Simulation summary

formula; symmetry; method; volume [A^3/atom]; observed
strontium digermanide; R3̄m; DFT (r2SCAN); 26; SrGe2 (P-3m1): volume = 25.11 Å³/atom (diffraction)